G0W0+BSE predicts that Br (P2_1/c, #14) has an EB of the lowest-lying direct exciton of 0.431 eV.

HSE06+BSE predicts that CsRbS (P63/mmc) has an EB of the lowest-lying direct exciton of 0.537 eV, a lowest bright exciton energy of 2.950 eV and a real part of the complex refractive index at 589 nm with excitonic effects of 2.283.

HSE06+BSE predicts that LiSeO4 (P-1, #2) has an EB of the lowest-lying direct exciton of 2.600 eV and a lowest bright exciton energy of 4.170 eV.

HSE06+BSE gives ZrBaGeO5 (C2/c, #15) an EB of the lowest-lying direct exciton of 0.761 eV, a reflectance R at λ = 589 nm of 10.92 % and a 589 nm refractive index of 1.987.

G0W0+BSE gives KrF3 (P2_1/c, #14) an EB of the lowest-lying direct exciton of 3.815 eV and a lowest bright exciton energy of 4.872 eV.

HSE06+BSE gives AlMgScO4 (R3m, #160) an EB of the lowest-lying direct exciton of 0.961 eV, a lowest bright exciton energy of 5.186 eV and a real part of the complex refractive index at 589 nm with excitonic effects of 1.879. In the lab, AlMgScO4 (R-3m) shows a refractive index of 1.8148 (at 1690 nm, in the basal plane, Mueller-matrix ellipsometry).

HSE06+BSE predicts that SnTiF6 (Fm-3m) has an EB of the lowest-lying direct exciton of 1.204 eV.

HSE06+BSE predicts that CH4 (C2/c) has an EB of the lowest-lying direct exciton of 1.860 eV, a lowest bright exciton energy of 7.502 eV and a real part of the complex refractive index at 589 nm with excitonic effects of 1.499.

HSE06+BSE gives MgO (R3m) an EB of the lowest-lying direct exciton of 0.521 eV, a lowest bright exciton energy of 4.727 eV and a real part of the complex refractive index at 589 nm with excitonic effects of 1.794. When MgO (Fm-3m) is measured, the exciton binding energy is 89 meV. When MgO (fcc, Fm-3m) is measured, the refractive index is 1.736 (at 589 nm).

G0W0+BSE predicts that CO2 (Pbcn, #60) has an EB of the lowest-lying direct exciton of 4.584 eV and a real part of the complex refractive index at 589 nm with excitonic effects of 1.412. When CO2 (cubic) is measured, the refractive index is 1.4 (at 589 nm, solid CO2).

HSE06+BSE predicts that AgLiSO4 (I-4, #82) has an EB of the lowest-lying direct exciton of 1.962 eV and a real part of the complex refractive index at 589 nm with excitonic effects of 1.665.

G0W0+BSE predicts that C2Cl4S2 (P21/c) has an EB of the lowest-lying direct exciton of 2.058 eV, a lowest bright exciton energy of 5.230 eV and a real part of the complex refractive index at 589 nm with excitonic effects of 1.862.